We ran DFT (r2SCAN) on barium cuprate (Cmcm) (calculated at 300 K) and found that its lattice thermal conductivity κL in the a direction is 2.7 W/mK, its κ_lat (b axis) is 2.9 W/mK and its lattice thermal conductivity along the c axis is 5.6 W/mK.
We ran DFT (r2SCAN) on CeNi (Cmcm) and found that its log-log slope of magnetic moment versus volume is 2.35 and its inverse volume compressibility is 53.8 GPa. When it is measured, the bulk modulus is 22 GPa (powder, 298 K, X-ray diffraction in a diamond anvil cell).
We ran DFT (LDA) on Ga₄Al₂P₃As₃ (Pm) (remark: doubtful) and found that its me* is 0.16 m_e.
We ran r²SCAN+U on eldfellite-type NaV(SO₄)₂ (calculated at 300 K) and found that its wavenumber below which modes carry 50% of the heat in a polycrystal with 100 nm grains is 101 cm⁻¹ and its wavenumber below which modes carry 90% of the heat in a polycrystal with 100 nm grains is 371 cm⁻¹.
When ScTiTe₄ (P2/m) is calculated with r²SCAN+rVV10, the ρλ along the worst axis is 45.0 ×10⁻¹⁶ Ω m².
When the Li_Be defect in Cd₃BeS₄ (P-43m) (under the most favorable growth conditions for the defect) is calculated with r²SCAN with HSE06 band edges (remark: further charges may be stable), the defect formation enthalpy with the Fermi energy at midgap is 0.02 eV.
When Sn₃GeSi (R3m) (shear strain of +1.8% between the [1-100] and [0001] directions) is calculated with DFT (PBEsol), the wavenumber of the lowest-lying optical phonon at the Brillouin zone centre (negative if imaginary) is 28.28 cm⁻¹.
When electron transport in bixbyite lanthana is calculated with r²SCAN + SOC, the maximum PF/τ at 600 K is 7.5 ×10¹⁰ W/(m K² s) and the maximum PF/τ at 900 K is 10 ×10¹⁰ W/(m K² s).
When MgB4O7 (Ama2) is calculated with r²SCAN+rVV10, the K0 is 210 GPa.
When Hf₂Pt₂GaSb (I-42d) is calculated with DFT (r2SCAN), the effective mass of conduction electrons within the a–b plane is 0.76 m_e and the me* along c is 1.1 m_e.
We ran DFT (r2SCAN) on CaCu₇O₁₂ (Im-3) and found that its elastic stiffness C11 is 299 GPa, its elastic stiffness C12 is 147 GPa and its elastic stiffness C44 is 79.1 GPa.
When KAgCl4 (C2/c) is calculated with r²SCAN+rVV10, the E_above_hull is 30 meV per atom, the E_coh is 2.67 eV per atom and the density is 3.05 g/cm³.
We ran hybrid DFT (HSE06) on Sr2La2Mg2TaSbO12 (P21) and found that its calculated band gap Eg is 5.95 eV.
When Rh₂ZnB₂ (I4/mmm) is calculated with DFT (r2SCAN), the optical absorption per unit volume of a small spherical particle in water between 400 and 700 nm is 11 μm²/μm³ and the optical absorption per unit volume of a small spherical particle in water between 700 and 1350 nm is 6.9 μm²/μm³.
When P-62m Pd₂Si(0001) grown on P6₃/mmc GaSe(0001) is calculated with r²SCAN+rVV10, the shortest interatomic distance across the interface is 2.59 Å and the interface dipole potential step ΔV is 0.63 eV.
We ran DFT (r2SCAN) on DyIrSi3 (I4mm) (+2% uniaxial strain along [100]) (remark: doubtful: the cells may be in different spin or electronic states, so their differences needn't come from the stated change) and found that its magnetic moment per atom is 0.94 Bohr magnetons per atom.
We ran hybrid DFT (HSE06) on plutonium tetrabromide (C2/m) and found that its calculated band gap Eg is 1.37 eV.
We ran DFT (r2SCAN) on Na2CuV2O4F6·2H2O (P21/c) and found that its first-order pressure coefficient of the electronic gap is -10.8 meV/GPa, its calculated ∂Eg/∂(ln V) is 0.51 eV, its calculated aV (lowest direct gap) is 0.39 eV, its log-log slope of magnetic moment versus volume is -0.11 and its inverse volume compressibility is 46.8 GPa.
When GaAl₄PAs₄ (Imm2) is calculated with DFT (PBEsol) (remark: doubtful), the me* is 0.32 m_e.
We ran BEEF-vdW on carbon diselenide (Cmce) and found that its median energy of optical excitations is 3.342 eV.
We ran r²SCAN+rVV10 on SiSeS (Ima2) (calculated at 300 K) and found that its median group velocity of heat-carrying phonons along the direction of highest thermal conductivity is 4.3 km s⁻¹ and its median τ of heat-carrying phonons along the κ_max direction is 4.8 ps.
We ran revTPSS on L21 Co₂TiAl and found that its volume is 12.0 A^3/atom.
When Ta₉IrSb₂ (P-3) is calculated with r²SCAN+rVV10, the volume is 17.8 A^3/atom.
We ran DFT (r2SCAN) on BaMgZnGe₂ (I-4m2) and found that its K0 is 53 GPa.
We ran r²SCAN+rVV10 on K3Y3PaS8 (R-3m) and found that its spin splitting between the valence band edges is 2.29 eV and its CBM offset between the two spin channels is 0.09 eV.
When Rh2Te2IBr (Cm) is calculated with r²SCAN+rVV10, the vibrational contribution to the free energy at 50 K is 25 meV per atom, the vibrational contribution to the free energy at 100 K is 20 meV per atom, the vibrational contribution to the free energy at 200 K is -3 meV per atom, the vibrational contribution to the free energy at 298 K is -38 meV per atom, the vibrational contribution to the free energy at 600 K is -187 meV per atom and the vibrational contribution to the free energy at 1000 K is -445 meV per atom.
When Zn₃TeSe₂O₄ (P2₁) is calculated with r²SCAN+rVV10, the ΔEf is -1.04 eV per atom.
We ran DFT (r2SCAN) on V4SnC2S (P-6m2) and found that its TN is 130 K, its molecular-field ordering temperature is 219 K, its bandwidth of the spin-wave dispersion is 341 meV and its slowest magnon speed is 27 km s⁻¹.
We ran DFT (r2SCAN) on CuGeNO (010) (Pmc2₁) (20.2 Å thick) and found that its calculated minimum direct band gap is 1.329 eV.
When the As_S defect in boron disulfide (P2₁/c) (Wyckoff 4e, x = 0.39, y = 0.74, z = 0.78) is calculated with r²SCAN+rVV10 with HSE06 band edges, the donor level (+/0) above Ev is 0.53 eV, the donor level (+/0) below Ec is 2.74 eV, the acceptor level (0/−) above Ev is 2.14 eV and the acceptor level (0/−) below Ec is 1.13 eV.
When YNiPt (Imma) is calculated with DFT (r2SCAN), the plasma frequency ωp is 3.27 eV, the r.m.s. Fermi speed is 4.03 ×10⁵ m/s, the electrical resistivity times electron MFP is 19.4 ×10⁻¹⁶ Ω m², the plasma frequency along the direction where it is lowest is 3.22 eV, the largest principal value of ωp is 3.33 eV and the figure of merit ρλ along the optimal transport axis is 18.1 ×10⁻¹⁶ Ω m².
We ran r²SCAN+U on Cs₃Mn₂O₄ (P2₁/c) and found that its maximum spin moment within an atomic sphere is 3.90 μ_B, its avg. spin splitting (VBM − 1 eV to VBM) is 0.003 eV, its mean spin splitting ⟨ΔEs⟩ of the empty bands (lowest 1 eV) is 0.004 eV and its energy by which the best altermagnetic configuration is favored over the best non-altermagnetic one is 0.0 meV per magnetic atom.